Li2HgSnTe4 (Pmn21)
functional: r2SCAN+rVV10
average volume per atom: 32.6 Å3/atom

Ca2RhZn2 (Immm)
functional: r2SCAN meta-GGA
formation energy: -0.41 eV atom⁻¹

amorphous Si-Te-Ge (37 at.% Te and 19 at.% Ge, balance Si)
functional: r2SCAN+rVV10
remark: a learned potential made the glass; its conductivities tend to be high
300 K min. thermal conductivity (Cahill-Pohl): 0.41 W m-1 K-1
glass-limit thermal conductivity from Cahill's formula for T ≫ Θ_D: 0.43 W m-1 K-1
longitudinal sound speed c_L: 3.35 km/s
transverse sound velocity: 1.93 km/s

hexagonal Gd3 Pt5 (P-62m)
functional: r2SCAN meta-GGA
size of the spin moment per gadolinium atom with spin-orbit interaction included: 7.00 μB

Be2SSe (P-4m2)
functional: DFT (PBEsol)
average volume per atom: 15.5 Å3/atom

HfPtSi (F-43m)
functional: DFT (PBEsol)
lowest zone-center optical phonon frequency (negative if imaginary): 184.6 cm-1
average lattice thermal conductivity at 300 K: 26.39 W m-1 K-1
directionally averaged lattice thermal conductivity at 300 K without isotope scattering: 27.21 W m-1 K-1

Mg2HgZnS4 (I-42m), La on Hg's site
functional: r2SCAN with HSE06 band edges
remark: further charges may be stable
number of unpaired electrons in the +1 charge state: 0.00
number of unpaired electrons in the 0 charge state: 1

tetragonal Cu1 Sb2 Ti5 (I4/mcm), (101) slab, terminated by Ti over Sb
functional: r2SCAN meta-GGA
direction-averaged surface stress (tensile positive): 1.1 N/m

WRe2C2 (P63/mmc)
functional: r2SCAN meta-GGA
formation energy: -0.10 eV atom⁻¹

Ta2P3 (C2/m)
functional: r2SCAN meta-GGA
formation energy: -0.65 eV atom⁻¹

alpha-PbO2-type SnO2 (Pbcn)
functional: r2SCAN shifted to the HSE06 gap
refractive index extrapolated to infinite wavelength: 1.96
ε_inf: 3.83
optical constant n at 589 nm: 2.00
birefringence Δn at long wavelengths: 0.036
birefringence (λ = 589 nm): 0.032
V-number: 28
experiment: SnO2 (cassiterite (rutile), P42/mnm): size of the birefringence = 0.097 (at 589 nm); SnO2 (rutile, P42/mnm): electronic permittivity = 3.92 (low temperature); SnO2 (tetragonal, P42/mnm): refractive index = 1.997 (293 K)

YRh2Al9 (I41/amd)
functional: r2SCAN meta-GGA
per-atom electron population of the occupied Y(4d) states: 2.1
centroid of the occupied Y 4d PDOS (E_F = 0): -2.53 eV
per-atom electron population of the occupied Rh(4d) states: 8.5
centroid of the occupied Rh 4d PDOS (E_F = 0): -3.62 eV
per-atom electron population of the occupied Al(3p) states: 2.2
centroid of the occupied Al 3p PDOS (E_F = 0): -4.36 eV

Fe4Te3Se (P1)
functional: r2SCAN+rVV10
elastic tensor component C11: 64.3 GPa
elastic tensor component C12: 10.8 GPa
elastic tensor component C13: 13.4 GPa
elastic tensor component C22: 28.0 GPa
elastic tensor component C23: 10.1 GPa
elastic tensor component C33: 64.4 GPa

rhombohedral Se1 Si4 Sn1 Te4 (R3m)
functional: vdW-DF-cx
average volume per atom: 24.9 Å3/atom

trigonal Ca1 H1 Sb1 Zn1 (P3m1)
functional: HSE06 hybrid DFT
computed bandgap: 1.55 eV

CsPuH2Cl8 (P-1)
functional: r2SCAN+rVV10
spacing between the uppermost valence band and the next one of like spin: 0.02 eV

tetragonal KHF2
functional: r2SCAN+D3
lattice constant a: 5.585 Å
c-axis lattice parameter: 6.676 Å
experiment: a = 5.668, c = 6.801 Å (X-ray diffraction)

orthorhombic Ba1 In4 O7 (Pmmn)
functional: SevenNet-l3i5 (machine-learned potential)
lowest zone-center optical phonon frequency (negative if imaginary): 36.99 cm-1

K2Au2NpTe4 (C2/m)
functional: r2SCAN+rVV10
formation energy: -0.87 eV atom⁻¹

monoclinic Np3 O12 Rb2 Sc1 (C2/m)
functional: r2SCAN+U
distance to the convex hull: 55 meV per atom
mass density: 5.79 g/cc

PaUS4 (I41/amd)
functional: r2SCAN meta-GGA
local magnetic moment on Pa: 0.47 μB
local magnetic moment on U: 2.36 μB
local magnetic moment on S: -0.05 μB

rhombohedral Mn1 Po2 (R-3m)
functional: r2SCAN+rVV10
mass density: 8.92 g/cc
energy above the lowest-energy combination of other phases: 12 meV per atom
energy of cohesion: 3.00 eV atom⁻¹
DOS at the Fermi level: 0.49 per eV per atom

tetragonal Ac1 Na1 O8 W2 (I-4)
functional: HSE06 hybrid DFT
computed lowest direct bandgap: 5.99 eV
computed band gap with SOC: 5.88 eV
computed min. direct gap (incl. SOC): 5.93 eV

tetragonal Al1 Ta1 (I4_1/amd)
functional: r2SCAN meta-GGA
formation energy: -0.23 eV atom⁻¹
experiment: Al1 Ta1 (phase not stated): formation enthalpy = -19.2 kcal/mol (298 K)

Li2Tl3MoF9 (P-3m1)
functional: r2SCAN+U
μ_0M: 0.10 T

tetragonal Ga2 Ni1 Rh1 Y1 (P4/nmm)
functional: r2SCAN meta-GGA
real part of the dielectric constant at a wavelength of 633 nm: -6.9
ε_2 at 633 nm: 18

orthorhombic Hf1 Nb2 Sb1 (Cmcm)
functional: r2SCAN meta-GGA
computed bandgap: 0.00 eV

Sr2Pt3CuSb4 (P-4m2)
functional: r2SCAN meta-GGA
unsigned quadrupole coupling constant (QCC) of Cu: 4.96 MHz
highest Cu NQR frequency: 2.48 MHz

cubic Os2 Y1 (Fd-3m)
functional: DFT (PBEsol)
N(E) within ~0.2 eV of E_F: 1.022 states/eV per atom

monoclinic Cd1 S3 Zn2 (Cc), Zn 2p3/2 core-level photoemission
functional: HSE06 hybrid DFT
binding energy with respect to the top of the valence band: 1017.81 eV

Sc8CuGa2 (C2/m)
functional: r2SCAN meta-GGA
orbital-resolved DOS at E_F for Sc 3d (eV⁻¹ per Sc atom): 0.73
orbital-resolved DOS at E_F for Cu 3d (eV⁻¹ per Cu atom): 0.13
orbital-resolved DOS at E_F for Ga 4s (eV⁻¹ per Ga atom): 0.009
orbital-resolved DOS at E_F for Ga 4p (eV⁻¹ per Ga atom): 0.14

monoclinic Ga4 Pd2 Sr3 (C2/m)
functional: r2SCAN meta-GGA
bulk modulus B: 50 GPa